HSE06 run on Cs2KYBr6 (P21/c) finished: calculated lowest direct bandgap = 5.78 eV, calculated energy gap including spin-orbit interaction = 5.67 eV
HSE06 run on Mn2V3W(PO4)6 (#1) finished: calculated lowest direct bandgap = 2.15 eV
r2SCANh run on MgCd2S3 (#36) finished: calculated lowest direct bandgap = 3.01 eV, calculated energy gap including spin-orbit interaction = 2.99 eV, density = 3.93 g/cm^3, energy relative to competing phases = 8 meV atom⁻¹
HSE06 run on NaRaBS3 (#12) finished: calculated lowest direct bandgap = 3.62 eV, calculated energy gap including spin-orbit interaction = 3.41 eV, calculated direct gap Eg,dir with spin-orbit coupling included = 3.62 eV
HSE06 run on Na3Fe2SnO6 (C2) finished: calculated lowest direct bandgap = 1.90 eV, calculated energy gap including spin-orbit interaction = 1.90 eV
HSE06 run on C12H19N3O3 (#4) finished: calculated lowest direct bandgap = 5.43 eV, calculated energy gap including spin-orbit interaction = 5.34 eV
HSE06 run on SrCaBr4 (#10) finished: calculated lowest direct bandgap = 5.56 eV, calculated energy gap including spin-orbit interaction = 5.48 eV
HSE06 run on Bi2TeS2 (#160) finished: calculated lowest direct bandgap = 1.15 eV, calculated energy gap including spin-orbit interaction = 0.31 eV, calculated direct gap Eg,dir with spin-orbit coupling included = 0.31 eV
B3LYP run on P2Se5 (P21/c) (remark: it relaxed far from the starting structure) finished: calculated lowest direct bandgap = 2.99 eV
HSE06 run on Na2MgNb4O8 (#13) finished: calculated lowest direct bandgap = 2.44 eV, density = 5.78 g/cm^3, energy relative to competing phases = 3 meV atom⁻¹
r2SCAN run on CsSbBrF3 (#2) finished: calculated lowest direct bandgap = 4.44 eV, calculated energy gap including spin-orbit interaction = 4.22 eV
r2SCAN run on Li2Ca2Ge5O13 (P-1) finished: calculated lowest direct bandgap = 4.15 eV
HSE06 run on K2RuOF4 (#55) finished: calculated lowest direct bandgap = 2.68 eV
HSE06 run on Sr3CaBi2 (Ibam) finished: calculated lowest direct bandgap = 0.64 eV
HSE06 run on Ho2CuB8O16 (Pbam) (remark: 4f levels left out) finished: calculated lowest direct bandgap = 4.69 eV
HSE06 run on VOF (Ama2) finished: calculated lowest direct bandgap = 2.15 eV
HSE06 run on GdSI (#59) finished: calculated lowest direct bandgap = 3.58 eV
r2SCAN run on RbPu2O7 (#74) finished: calculated lowest direct bandgap = 0.58 eV
HSE06 run on CH4MoN2O4 (#13) finished: calculated lowest direct bandgap = 4.36 eV, calculated energy gap including spin-orbit interaction = 4.22 eV
HSE06 run on BaZn2As2 (Fddd) finished: calculated lowest direct bandgap = 0.72 eV, calculated energy gap including spin-orbit interaction = 0.66 eV [observed: BaZn2As2 (tetragonal ThCr2Si2-type (beta), I4/mmm): band gap 0.23 eV (ceramic, four-probe dc conductivity)]
HSE06 run on CaGa2I8 (#12) finished: calculated lowest direct bandgap = 3.22 eV, calculated energy gap including spin-orbit interaction = 2.85 eV, calculated direct gap Eg,dir with spin-orbit coupling included = 2.92 eV
HSE06 run on AlTeI (P21/c) finished: calculated lowest direct bandgap = 3.39 eV
r2SCANh run on TiPoO4 (#4) finished: calculated lowest direct bandgap = 3.69 eV, calculated energy gap including spin-orbit interaction = 2.90 eV, density = 7.41 g/cm^3, energy relative to competing phases = 87 meV atom⁻¹
HSE06 run on Pr2SeS2 (#62) (remark: 4f levels left out) finished: calculated lowest direct bandgap = 1.25 eV, calculated energy gap including spin-orbit interaction = 1.18 eV
HSE06 run on Cs3Br3F (#12) finished: calculated lowest direct bandgap = 2.39 eV, calculated energy gap including spin-orbit interaction = 2.29 eV
HSE06 run on C8H4Cl2N2 (#15) finished: calculated lowest direct bandgap = 3.52 eV, calculated energy gap including spin-orbit interaction = 3.40 eV
r2SCAN run on LiCu2VSe4 (#111) finished: calculated lowest direct bandgap = 0.98 eV
PBEsol-1/2 run on CsCl-type cesium auride (#221), on the r2SCAN structure finished: calculated lowest direct bandgap = 2.93 eV
HSE06 run on La7PBr12 (#148) finished: calculated lowest direct bandgap = 0.17 eV, calculated energy gap including spin-orbit interaction = 0.17 eV, calculated direct gap Eg,dir with spin-orbit coupling included = 0.17 eV
HSE06 run on Bi2Cr3O12 (C2/c) finished: calculated lowest direct bandgap = 2.74 eV, calculated energy gap including spin-orbit interaction = 2.45 eV
HSE06 run on Zn2Al2S5 (#4) finished: calculated lowest direct bandgap = 4.27 eV, calculated energy gap including spin-orbit interaction = 4.27 eV
HSE06 run on K3GdBr3Cl3 (#146) finished: calculated lowest direct bandgap = 6.00 eV